Formula & Space group & System & Theory & Result & experimental value \\
\hline
Ca$_2$Co$_3$Pt & R$\bar{3}$m, rhombohedral & - & PBEsol+DMFT & electronic heat capacity coefficient 137.28 mJ/(mol K²) & - \\
Nb4NiSi & P4/mcc & - & DFT-r2SCAN & energy above the hull (EAH) 41 meV atom⁻¹; atomization energy per atom 6.24 eV atom⁻¹; electronic density of states at the Fermi level N(E$_F$) 0.86 per eV per atom; Sommerfeld parameter γ from the bare DOS at E$_F$ 12.12 mJ/(mol K²); density ρ 7.96 g/cm³ & - \\
gamma-yttrium pyrosilicate (Y2Si2O7) & P2$_1$/c, monoclinic & - & DFT-r2SCAN & phonon contribution to the entropy (T = 50 K) 10 J/(mol K); phonon contribution to the entropy (T = 100 K) 43 J/(mol K); phonon contribution to the entropy (T = 200 K) 118 J/(mol K); phonon contribution to the entropy (T = 298 K) 184 J/(mol K); phonon contribution to the entropy (T = 600 K) 336 J/(mol K); phonon contribution to the entropy (T = 1000 K) 465 J/(mol K) & - \\
Ba$_2$Ta$_2$O$_7$ & Cmcm, orthorhombic & - & r2SCAN, harmonic & upper bound over lower bound of the lowest forbidden phonon frequency range (DFT-r2SCAN, 1 if there is none) 1.04; zero-point energy (ZPE) calculated with r2SCAN 59.3 meV atom⁻¹; vibrational contribution to the entropy at 298 K using the r²SCAN functional 258 J/(mol K) & - \\
MoSSe3V & #156 & - & PBEsol+DMFT & electronic heat capacity coefficient 14.634 mJ/(mol K²) & - \\
ZrVPt$_2$Se$_8$ & P2/m, monoclinic & - & PBEsol+DMFT & electronic heat capacity coefficient 37.94 mJ/(mol K²) & - \\
YbCd$_2$ & P6$_3$/mmc, hexagonal & - & DFT-r2SCAN & C$_V$ at 50 K 47.7 J/(mol K); C$_V$ at 100 K 65.7 J/(mol K); C$_V$ at 200 K 72.3 J/(mol K); C$_V$ at 298 K 73.8 J/(mol K); C$_V$ at 600 K 74.4 J/(mol K); C$_V$ at 1000 K 74.7 J/(mol K) & - \\
CaCTeO$_5$ & Pbca, orthorhombic & - & DFT-r2SCAN & C$_V$ at 50 K 24.8 J/(mol K); C$_V$ at 100 K 66.4 J/(mol K); C$_V$ at 200 K 112.0 J/(mol K); C$_V$ at 298 K 136.8 J/(mol K); C$_V$ at 600 K 172.8 J/(mol K); C$_V$ at 1000 K 188.0 J/(mol K) & - \\
Cs$_2$PS$_4$ & P2$_1$/m, monoclinic & - & r2SCAN+rVV10 & energy above the hull (EAH) 121 meV atom⁻¹; atomization energy per atom 3.40 eV atom⁻¹; electronic density of states at the Fermi level N(E$_F$) 0.08 per eV per atom; Sommerfeld parameter γ from the bare DOS at E$_F$ 1.33 mJ/(mol K²); density ρ 2.88 g/cm³ & - \\
Sr7Mg16MnP16 & Cm & element: Mn & a learned potential, harmonic, at constant volume, without any electrons' part, on a structure that the potential relaxed and DFT didn't & lattice specific heat C$_v$ at 298 K (harmonic phonons, ML potential) 896 J/(mol K) & - \\
InAl4N5 & I-4 & - & DFT-PBEsol & lowest Γ-point phonon frequency excluding acoustic modes (imaginary reported as negative) 196.4 1/cm; mean high-frequency relative permittivity 5.180; average linear thermal expansion coefficient at 300 K 3.321 ×10⁻⁶ K⁻¹; Grüneisen γ(300 K) 0.784; Cp (300 K) 162.3 J/(mol K); 298.15 K entropy 125.9 J/(mol K) & Al0.8In0.2N (alloy, P63mc): electronic permittivity 4.57 (film, in the basal plane, 300 K, spectroscopic ellipsometry) \\
Pb2TcO4 & I4/mmm & - & PBEsol+DMFT & electronic heat capacity coefficient 15.456 mJ/(mol K²) & - \\
LaAuSn$_2$ & P2$_1$/m, monoclinic & - & DFT-r2SCAN & energy above the hull (EAH) 12 meV atom⁻¹; atomization energy per atom 4.17 eV atom⁻¹; electronic density of states at the Fermi level N(E$_F$) 0.19 per eV per atom; Sommerfeld parameter γ from the bare DOS at E$_F$ 1.76 mJ/(mol K²); density ρ 8.93 g/cm³; energy of formation including the spin-orbit interaction -0.714 eV atom⁻¹ & - \\
PdNiP & P-62m & - & PBEsol+DMFT & electronic heat capacity coefficient 4.839 mJ/(mol K²) & - \\
LiSr$_2$RuO$_6$ & I4/m, tetragonal & - & PBEsol+DMFT & electronic heat capacity coefficient 19.61 mJ/(mol K²) & - \\
NbAlC & P4/nmm, tetragonal & - & PBEsol+DMFT & electronic heat capacity coefficient 3.321 mJ/(mol K²) & - \\
IrCo$_2$Ni$_8$ & C2/m, monoclinic & uniaxial strain ∥ [010]: -2% & PBEsol+DMFT & electronic heat capacity coefficient 156.5 mJ/(mol K²) & - \\
La$_2$Pt$_2$O$_7$ & Fd$\bar{3}$m, cubic & - & DFT-r2SCAN & C$_V$ at 50 K 37 J/(mol K); C$_V$ at 100 K 91 J/(mol K); C$_V$ at 200 K 172 J/(mol K); C$_V$ at 298 K 214 J/(mol K); C$_V$ at 600 K 256 J/(mol K); C$_V$ at 1000 K 267 J/(mol K) & - \\
La$_5$CoPb$_3$ & P6$_3$/mcm, hexagonal & - & DFT-r2SCAN & energy above the hull (EAH) 81 meV atom⁻¹; atomization energy per atom 4.24 eV atom⁻¹; electronic density of states at the Fermi level N(E$_F$) 0.47 per eV per atom; Sommerfeld parameter γ from the bare DOS at E$_F$ 10.08 mJ/(mol K²); density ρ 7.88 g/cm³; energy of formation including the spin-orbit interaction -0.621 eV atom⁻¹ & - \\
Fe$_3$Co$_8$Ga$_5$ & R$\bar{3}$m, rhombohedral & - & DFT-r2SCAN & energy above the hull (EAH) 7 meV atom⁻¹; atomization energy per atom 4.35 eV atom⁻¹; electronic density of states at the Fermi level N(E$_F$) 0.31 per eV per atom; Sommerfeld parameter γ from the bare DOS at E$_F$ 11.8 mJ/(mol K²); density ρ 8.90 g/cm³ & - \\
B2 MgY & Pm-3m & - & PET-OMAD-S (machine-learned potential) & average linear thermal expansion coefficient at 300 K 15.63 ×10⁻⁶ K⁻¹; Grüneisen γ(300 K) 1.283; Cp (300 K) 48.44 J/(mol K); 298.15 K entropy 73.60 J/(mol K) & - \\
ABW-type CsAlSiO$_4$ & - & - & DFT-r2SCAN & C$_V$ at 50 K 32.9 J/(mol K); C$_V$ at 100 K 59.5 J/(mol K); C$_V$ at 200 K 95.9 J/(mol K); C$_V$ at 298 K 119.0 J/(mol K); C$_V$ at 600 K 153.3 J/(mol K); C$_V$ at 1000 K 165.9 J/(mol K) & - \\
NiAuZn & I4mm, tetragonal & - & DFT-r2SCAN & energy above the hull (EAH) 65 meV atom⁻¹; atomization energy per atom 3.30 eV atom⁻¹; electronic density of states at the Fermi level N(E$_F$) 0.37 per eV per atom; Sommerfeld parameter γ from the bare DOS at E$_F$ 2.64 mJ/(mol K²); density ρ 12.97 g/cm³; energy of formation including the spin-orbit interaction -0.124 eV atom⁻¹ & - \\
Ca$_3$Pt$_7$Si$_2$ & R$\bar{3}$m, rhombohedral & - & DFT-r2SCAN & energy above the hull (EAH) 16 meV atom⁻¹; atomization energy per atom 5.64 eV atom⁻¹; electronic density of states at the Fermi level N(E$_F$) 0.33 per eV per atom; Sommerfeld parameter γ from the bare DOS at E$_F$ 9.4 mJ/(mol K²); density ρ 11.87 g/cm³; energy of formation including the spin-orbit interaction -0.996 eV atom⁻¹ & - \\
CaLa$_5$Pt$_6$ & Immm, orthorhombic & - & DFT-r2SCAN & energy above the hull (EAH) 90 meV atom⁻¹; atomization energy per atom 5.79 eV atom⁻¹; electronic density of states at the Fermi level N(E$_F$) 0.53 per eV per atom; Sommerfeld parameter γ from the bare DOS at E$_F$ 14.9 mJ/(mol K²); density ρ 11.01 g/cm³; energy of formation including the spin-orbit interaction -1.094 eV atom⁻¹ & - \\
ZnIn2SeS3 & P1 & - & r2SCAN+rVV10 & C$_V$ at 50 K 53.9 J/(mol K); C$_V$ at 100 K 101.5 J/(mol K); C$_V$ at 200 K 146.3 J/(mol K); C$_V$ at 298 K 160.3 J/(mol K); C$_V$ at 600 K 170.8 J/(mol K); C$_V$ at 1000 K 173.6 J/(mol K) & - \\
epsilon-tantalum nitride (TaN) & P$\bar{6}$2m, hexagonal & - & r2SCAN, harmonic & upper bound of the lowest-frequency phonon gap divided by its lower bound (r²SCAN calculation, 1 without a gap) 2.18; zero-point energy (ZPE) calculated with r2SCAN 74.4 meV atom⁻¹; vibrational contribution to the entropy at 298 K using the r²SCAN functional 36.0 J/(mol K) & TaN (phase not stated): standard entropy 42.677 J/(mol K) (298 K) \\
Ni$_7$SbAs$_2$ & P6$_3$cm, hexagonal & element: Sb & r2SCAN+rVV10, harmonic, at constant volume & isochoric heat capacity at 298 K from r2SCAN harmonic lattice dynamics 234 J/(mol K) & - \\
WVN & P2/m, monoclinic & - & PBEsol+DMFT & electronic heat capacity coefficient 3.801 mJ/(mol K²) & - \\
Y$_3$AgZn$_3$ & C2/m, monoclinic & - & DFT-r2SCAN & energy above the hull (EAH) 68 meV atom⁻¹; atomization energy per atom 3.14 eV atom⁻¹; electronic density of states at the Fermi level N(E$_F$) 0.81 per eV per atom; Sommerfeld parameter γ from the bare DOS at E$_F$ 13.37 mJ/(mol K²); density ρ 6.00 g/cm³ & - \\
Sc$_2$MnRu$_3$ & P6$_3$/mmc, hexagonal & - & DFT-r2SCAN & energy above the hull (EAH) 19 meV atom⁻¹; atomization energy per atom 5.43 eV atom⁻¹; electronic density of states at the Fermi level N(E$_F$) 0.94 per eV per atom; Sommerfeld parameter γ from the bare DOS at E$_F$ 13.26 mJ/(mol K²); density ρ 7.73 g/cm³ & - \\
Ba$_5$Ho$_8$Mn$_4$O$_{21}$ & I4/m, tetragonal & - & r2SCAN+U & C$_V$ at 50 K 175 J/(mol K); C$_V$ at 100 K 410 J/(mol K); C$_V$ at 200 K 684 J/(mol K); C$_V$ at 298 K 802 J/(mol K); C$_V$ at 600 K 904 J/(mol K); C$_V$ at 1000 K 931 J/(mol K) & - \\